First-principles data

KLaMnTe3 [Cmcm] / r²SCAN+rVV10 shifted to the HSE06 gap / n_a(589 nm): 2.86 / refractive index along the b axis at 589 nm: 2.60 / index of refraction for c-polarized light (589 nm): 2.90
BeZnSi₂As₄ [I-4, #82] / r²SCANh / V/N: 20.1 Å³ per atom
SrCa₇Mn₆Ti₂O₂₃ [P1, #1] / r²SCAN+U / Sr 4d projected DOS at the Fermi level (states/eV per Sr atom): 0.003 / Ca 3d projected DOS at the Fermi level (states/eV per Ca atom): 0.004 / Mn 3d projected DOS at the Fermi level (states/eV per Mn atom): 0.25 / Ti 3d projected DOS at the Fermi level (states/eV per Ti atom): 0.008 / O 2p projected DOS at the Fermi level (states/eV per O atom): 0.041
Cu₂Ge [Pnma, #62] / r²SCAN with the coupling to phonons / electronic specific heat coefficient γ calculated with r2SCAN: 3.28 mJ/(mol K²)
TbMg₂ [P6₃/mmc, #194] / r²SCAN / ⟨V_Bader⟩(Tb): 26.9 Å^3 / ⟨V_Bader⟩(Mg): 23.8 Å^3
Ca2VO4Cl [Pbcm], at 300 K / r²SCAN / median MFP of heat-carrying phonons: 6.1 nm / median v_g of heat-carrying phonons: 2.5 km s⁻¹ / median relaxation time of heat-carrying phonons: 2.5 ps
RuO(PO4) [C2/c] / r²SCAN / distance to the convex hull: 7 meV per atom / cohesive energy (E_coh): 5.07 eV per atom / mass per unit volume: 4.32 g cm⁻³
CaMg2Ga4 [I4/mmm] / r²SCAN / formation energy from the elements: -0.26 eV per atom
KLi₂AcBi₂ [P-3m1, #164] / r²SCAN+rVV10 / distance to the convex hull: 0.0 meV per atom / cohesive energy (E_coh): 3.03 eV per atom / mass per unit volume: 6.18 g cm⁻³ / spin-orbit-corrected formation energy per atom: -0.834 eV per atom
CrV₃(PO₄)₆ [R3, #146] / HSE / magnitude of the largest Cr magnetic moment within atomic spheres: 2.43 μ_B
WC-type zirconium monotelluride, -1.2% uniaxial strain along [11-20] / PET-OMAD-S (machine-learned potential) / V/N: 23.3 Å³ per atom; vs experimental value: unstrained ZrTe (P-6m2): volume = 23.68 Å³/atom (diffraction)
CuC6O6S2F4·6H2O [P-1] / r²SCAN+rVV10 / formation energy from the elements: -1.00 eV per atom
Ca₂MgO₃ [P-3m1, #164] / r²SCAN / V/N: 12.2 Å³ per atom
Ca₂NbMoO₆ [C2/m, #12] / GW (G0W0 from r²SCAN) / calculated energy gap: 1.56 eV
Am₂Hf₂O₇ pyrochlore / r²SCAN / depth of the opposite-spin VBM below the overall VBM: 2.18 eV / energy of the other spin channel's band edge above the conduction band minimum: 1.63 eV
Ga₅As₃Se₃ [Pmm2, #25], at 600 K / r²SCAN+rVV10 / median group speed of heat-carrying modes in the direction of best heat conduction: 1.7 km s⁻¹ / median relaxation time of heat-carrying phonons along the highest-κ direction: 13 ps